{"formula": "YBi2O4Cl", "sg": "P4/mmm", "xc": "PBEsol", "formation energy [eV per atom]": -2.09}
{"formula": "Mo2TaW", "sg": "Fm-3m", "xc": "PBEsol", "lowest optical phonon at the zone centre (negative if imaginary) [cm⁻¹]": 166.3, "electron-phonon coupling constant λ": 0.262, "electrons' mean free path at 300 K [nm]": 17.75}
{"formula": "BaK2O7Ta2", "sg": "I4/mmm", "xc": "HSE06", "calculated band gap [eV]": 3.58}
{"formula": "AlGaN2", "sg": "P4/mmm", "case": "-3% [001] uniaxial strain, lateral dimensions fixed", "xc": "LDA", "energy relative to the unstrained cell [meV/atom]": 13.77, "uniaxial stress, positive in tension [GPa]": -16.89}
{"formula": "As2BaO6", "sg": "Fd-3m", "xc": "r2SCAN", "volume [Å³ per atom]": 11.9}
{"formula": "FeLi2O3", "sg": "C2/m", "xc": "r2SCAN", "volume [Å³ per atom]": 8.2}
{"formula": "B4CaIr3", "sg": "P63/m", "xc": "r2SCAN+rVV10", "calculated band gap [eV]": 0.00}
{"formula": "MgNi2Bi4", "sg": "Fmmm", "xc": "r2SCAN+rVV10", "formation energy [eV per atom]": -0.10}
{"formula": "Fe3Pt", "sg": "P4/mmm", "xc": "r2SCAN", "density [g/cm³]": 11.51, "energy above competing phases [meV/atom]": 32, "cohesive energy [eV/atom]": 5.09, "states at Fermi level [per eV per atom]": 0.55}
{"formula": "C4Hf3Nb", "sg": "Pm-3m", "xc": "PBEsol", "calculated band gap [eV]": 0.00}
{"formula": "N2ScTi", "sg": "I41/amd", "xc": "HSE06", "largest atomic moment [μB]": 0.06, "magnetisation [T]": 0.03}
{"formula": "F5HfK", "sg": "P-1", "xc": "r2SCAN", "electronic permittivity": 2.10, "lowest optical vibration at Γ [cm⁻¹]": 62, "highest vibration at Γ, with the longitudinal shift [cm⁻¹]": 613}
{"formula": "BAlP2", "sg": "R3m", "xc": "PBEsol", "calculated band gap [eV]": 0.35}
{"formula": "Cu3Au-type InPt3", "xc": "r2SCAN", "density of states within about 0.2 eV of the Fermi level [states/eV per atom]": 0.711, "mean Fermi velocity [10⁵ m/s]": 4.199, "Drude plasma energy (mean over directions) [eV]": 5.018, "resistivity times mean free path, ρλ (mean over directions) [10⁻¹⁶ Ω m²]": 9.627}
{"formula": "GaInTe2", "sg": "Cm", "xc": "DD-r2SCANH with spin-orbit coupling", "excess of the least direct gap over the band gap by DD-r2SCANH [eV]": 0.06}
{"formula": "Ba2Mn2CuAlP4", "sg": "P-4m2", "xc": "r2SCAN", "formation energy [eV per atom]": -0.96}
{"formula": "BGaP2", "sg": "P-4m2", "case": "pressure: 1.5 GPa", "xc": "PBEsol", "lowest optical phonon at the zone centre (negative if imaginary) [cm⁻¹]": 160.2, "mean lattice thermal conductivity at 300 K [W/(m K)]": 83.00, "lattice thermal conductivity across the c axis at 300 K [W/(m K)]": 92.46, "lattice thermal conductivity along the c axis at 300 K [W/(m K)]": 64.09, "mean lattice thermal conductivity at 300 K with a single isotope of each element [W/(m K)]": 91.20}
{"formula": "HfSTe", "sg": "P3m1", "case": "atomically thin sheet, thickness of 4 layers", "xc": "PBE+D3(BJ)", "cleavage energy [J/m²]": 0.45}
{"formula": "Ir2Sn2Th", "sg": "P4/nmm", "xc": "r2SCAN", "density [g/cm³]": 13.24, "cohesive energy [eV/atom]": 5.97, "states at Fermi level [per eV per atom]": 0.612}
{"formula": "skippenite (Bi2Se2Te)", "sg": "R-3m", "case": "atomically thin sheet, thickness of 3 layers", "xc": "PET-OMat-S+D3(BJ) (machine-learned potential)", "cleavage energy [J/m²]": 0.35}
{"formula": "Al2NbRu3", "sg": "P-3m1", "xc": "PET-OMAD-S (machine-learned potential)", "formation energy [eV per atom]": -0.66}
{"formula": "InMo3Te3", "sg": "P63/m", "xc": "r2SCAN", "density [g/cm³]": 7.10, "energy above competing phases [meV/atom]": -4, "cohesive energy [eV/atom]": 4.02}
{"formula": "CrB-type tantalum monoboride", "xc": "r2SCAN", "density of states within about 0.2 eV of the Fermi level [states/eV per atom]": 0.195, "mean Fermi velocity [10⁵ m/s]": 6.882, "Drude plasma energy (mean over directions) [eV]": 5.167, "resistivity times mean free path, ρλ (mean over directions) [10⁻¹⁶ Ω m²]": 14.32}
{"formula": "IrMnP", "sg": "Pnma", "xc": "r2SCAN", "density [g/cm³]": 11.21, "energy above competing phases [meV/atom]": 15, "cohesive energy [eV/atom]": 5.19, "states at Fermi level [per eV per atom]": 0.41}
{"formula": "chalcopyrite CaGeN2", "xc": "LDA", "magnetic moment [μB per atom]": 0.00}
{"formula": "Al2TaTi", "sg": "Pmmm", "xc": "r2SCAN", "lowest optical phonon at the zone centre (negative if imaginary) [cm⁻¹]": 96.44}
{"formula": "ScNi4Pb", "sg": "F-43m", "xc": "r2SCAN", "density [g/cm³]": 9.80, "energy above competing phases [meV/atom]": 35, "cohesive energy [eV/atom]": 4.48, "states at Fermi level [per eV per atom]": 0.78}
{"formula": "ThNi5", "sg": "P6/mmm", "xc": "PBE", "formation energy [eV per atom]": -0.41, "expt.": "formation enthalpy = -209 kJ/mol (by direct synthesis calorimetry)"}
{"formula": "Ru2TaTi", "sg": "P4/mmm", "case": "(110) slab, 6.5 Å thin film", "xc": "AM05", "calculated band gap [eV]": 0.00}
{"formula": "KPS3", "sg": "Immm", "xc": "HSE06", "calculated least direct gap [eV]": 2.73}
{"formula": "bismuth oxysulphide (Bi2O2S)", "sg": "P-3m1", "xc": "PET-OMAD-S (machine-learned potential)", "volume [Å³ per atom]": 18.1}
{"formula": "AgInNaY", "case": "(110) thin film, thickness ≈ 8 Å", "xc": "PBE", "density of states within about 0.2 eV of the Fermi level [states/eV per atom]": 0.749}